DFT results

| Formula | Symmetry | System | Method | Remark | Result | lab value |
|---|---|---|---|---|---|---|
| orthorhombic YAgBi₂S₅ (yttrium silver bismuth sulfide) | Cmc2₁, orthorhombic | - | r²SCAN+rVV10 | - | energy above the convex hull 62 meV/atom; cohesive energy per atom 4.00 eV/atom; crystallographic density Dx 5.86 g cm⁻³; ΔEf with SOC -0.825 eV/atom | - |
| orthorhombic Ti₂V₂Ga₃ intermetallic | Cmmm, orthorhombic | - | DFT-r2SCAN | - | ρ × λ (worst axis) 17.0 ×10⁻¹⁶ Ω m²; transport spin polarization -6 % | - |
| triclinic Li₂Be₄In₅Al₅Si₈N₂₄ | P1, triclinic | - | DFT-HSE06 | - | cell volume per atom 10.3 Å^3/atom | - |
| tetragonal ZrCu₂Zn₉ intermetallic | I4₁/amd, tetragonal | - | DFT-r2SCAN | - | reflection dip wavelength λ_dip 460 nm; dip reflectance 54 % | - |
| Fe5Ge | P-3m1 | - | DFT-PBEsol | - | plasma frequency of the majority-spin carriers 2.6 eV; minority-spin plasma energy 2.2 eV; minority-spin density of states at the Fermi level 0.52 per eV per atom; minority-spin electron-phonon coupling constant λ 0.45 | - |
| tetragonal ScTiN₂ (scandium titanium nitride) | I4₁/amd, tetragonal | (001)-oriented surface | DFT-PBEsol | - | vacuum work function 2.69 eV | - |
| ZrTaSi | Pnma | - | DFT-r2SCAN | - | average atomic basin volume of zirconium from Bader analysis 14.9 Å³; average atomic basin volume of tantalum from Bader analysis 18.3 Å³; average atomic basin volume of silicon from Bader analysis 20.7 Å³ | - |
| cubic Zn₄P₆N₁₂Te | I4̄3m, cubic | (211)-oriented surface, a half-occupied layer of N termination above 2 P, from the bulk band edges | DFT-r2SCAN | - | VBM depth below vacuum 7.03 eV | - |
| monoclinic Pd₅Ag₂ intermetallic | C2/c, monoclinic | (001)-oriented surface, 10.7 Å film | DFT-r2SCAN | - | electronic DOS in a window of about ±0.2 eV centered on the Fermi energy 1.452 states/eV per atom | - |
| cubic Sr₆Pb₂SO | Fm3̄m, cubic | - | DFT-r2SCAN | - | crystallographic density Dx 5.197 g cm⁻³; average distance from each atom to its closest neighbor 2.847 Å; lattice constant a 10.81 Å; average distance from O to its 6 nearest neighbors 2.569 Å; average distance from S to its 6 nearest neighbors 2.836 Å | - |
| cubic MgTiIr₂ intermetallic | Fm3̄m, cubic | - | DFT-r2SCAN | without LO-TO splitting | ω_max(Γ) 352 1/cm | - |
| ErBi2O4Cl | P4/mmm | holes | DFT-HSE06 | - | thermoelectric power at room temperature and a carrier density of 1e+18 cm⁻³ 558 uV/K; thermoelectric power at room temperature and a carrier density of 1e+19 cm⁻³ 361 uV/K; thermoelectric power at room temperature and a carrier density of 1e+20 cm⁻³ 176 uV/K; thermoelectric power at room temperature and a carrier density of 1e+21 cm⁻³ 65 uV/K | - |
| NbIr3 on GaN(0001) | - | - | r²SCAN with HSE06 band edges | this method failed its lab check | n-type Schottky barrier 1.57 eV; p-type Schottky barrier 1.58 eV | - |
| Fe2B | I4/mcm | +1.2% biaxial strain in the (001) plane | r²SCAN+rVV10 | doubtful | cell volume per atom 9.2 Å^3/atom | unstrained Fe2B (I4/mcm): volume 9.24 Å³/atom (diffraction) |
| Ba8Al10O5(BO3)12 | P-1 | (010) surface, ending in half a plane of Ba2O2 over half a plane of Ba2O2 and B | DFT-r2SCAN | - | surface relaxation Δz of the outer Ba atoms (relative to the slab center, outward positive) -0.13 Å; surface relaxation Δz of the outer O atoms (relative to the slab center, outward positive) -1.50 Å | - |
| tetragonal SrIr₂Sn₂ intermetallic | I4/mmm, tetragonal | - | DFT-r2SCAN | - | N_4d(EF) of Sr in states/(eV·Sr atom) 0.23; N_5d(EF) of Ir in states/(eV·Ir atom) 0.28; N_5s(EF) of Sn in states/(eV·Sn atom) 0.034; N_5p(EF) of Sn in states/(eV·Sn atom) 0.18 | - |
| ZrW2O8 | P-3m1 | - | r²SCAN+rVV10 | - | energy above the convex hull 82 meV/atom; cohesive energy per atom 6.79 eV/atom; crystallographic density Dx 5.86 g cm⁻³; ΔEf with SOC -2.641 eV/atom | ZrW2O8 (P213): density 5.08 g/cm³ |
| tetragonal YPt₇Si₂ (yttrium platinum silicide) | I4/mmm, tetragonal | (114)-oriented surface | r²SCAN+rVV10 | - | vacuum work function 4.84 eV | - |
| orthorhombic La₂ScSbO₇ | Imma, orthorhombic | n-type carriers | r²SCAN + spin-orbit coupling | - | maximum PF/τ at room temperature 3.1 ×10¹⁰ W/(m K² s); maximum PF/τ at 600 K 8.1 ×10¹⁰ W/(m K² s); maximum PF/τ at 900 K 13 ×10¹⁰ W/(m K² s) | - |
| Cd2ZnSe3 | P3m1 | (11-20) surface, 8.4 Å film | DFT-HSE06 | - | calculated minimum vertical band gap 2.385 eV | bulk Cd2ZnSe3 (alloy, P63mc): band gap 1.99 eV (295 K, photoluminescence) |
| rhombohedral CsBiSTe | R3m, rhombohedral | (112̄0)-oriented surface, 6.5 Å film | DFT-HSE06 | - | surface electron affinity χ 3.20 eV | - |
| Mg(0001)/SrHCl(001) | - | - | r²SCAN+rVV10 | this method failed a lab check: work of separation | work of separation 0.197 J m-2 | - |
| monoclinic Na₃AgF₇ (sodium silver fluoride) | Cm, monoclinic | - | DFT-HSE06 | - | calculated E_gap 1.18 eV | - |
| triclinic Ag₂Zn₂Mo₃O₁₂ (silver zinc molybdenum oxide) | P1, triclinic | - | r²SCAN shifted to the HSE06 gap | - | photon energy at which the direct absorption coefficient reaches 1 μm⁻¹ 3.82 eV; calculated optical absorption onset relative to Eg 0.27 eV; photon energy at which the direct absorption coefficient reaches 10 μm⁻¹ 4.26 eV; α_dir(589 nm) 0.00 per μm; ideal PCE at 0.5 μm absorber thickness (direct transitions only) 0.4 % | - |